* C12H10ClF3O3 (space group P-1, triclinic): r²SCAN+rVV10 electron effective mass at 3° from the b axis 9.3 m_0
* CuAlSeS (space group I212121): r²SCAN c-axis electron effective mass 0.25 m_0, electron m* (∥ b) 0.25 m_0, conduction-band effective mass along a 0.25 m_0
* C21H21NO (space group P1, triclinic): r²SCAN+rVV10 me* (6° from a*) 3.0 m_0, electron m* at 6° relative to the c axis 10 m_0, electron effective mass m* along a direction tilted 6° from the reciprocal axis b* 20 m_0
* K2Tb2ZrS6 (space group C2/m): r²SCAN+rVV10 electron m* (∥ b) 0.48 m_0, me* (3° from a*) 0.79 m_0, electron m* at 3° relative to the c axis 1.6 m_0
* UZnO4 (space group Cmmm, orthorhombic): r²SCAN c-axis electron effective mass 7.2 m_0, electron m* (∥ b) 8.6 m_0, conduction-band effective mass along a 32 m_0
* BiTeCl (space group P63mc, hexagonal): r²SCAN+rVV10 me* (∥ ab) 0.17 m_0, c-axis electron effective mass 0.89 m_0; vs experimental value: BiTeCl (P63mc): electron mass 0.2 m_e (doped, in the basal plane, Shubnikov-de Haas oscillations)
* IrAc2O6 (space group P21/c, monoclinic): r²SCAN me* (16° from [100]) 1.9 m_0, electron effective mass in a direction tilted 16 degrees from the perpendicular to the ab plane 5.2 m_0, electron m* (∥ b) 5.2 m_0
* AuCs2Br (space group P4/mmm, tetragonal): r²SCAN+rVV10 me* (∥ ab) 0.43 m_0, c-axis electron effective mass 0.38 m_0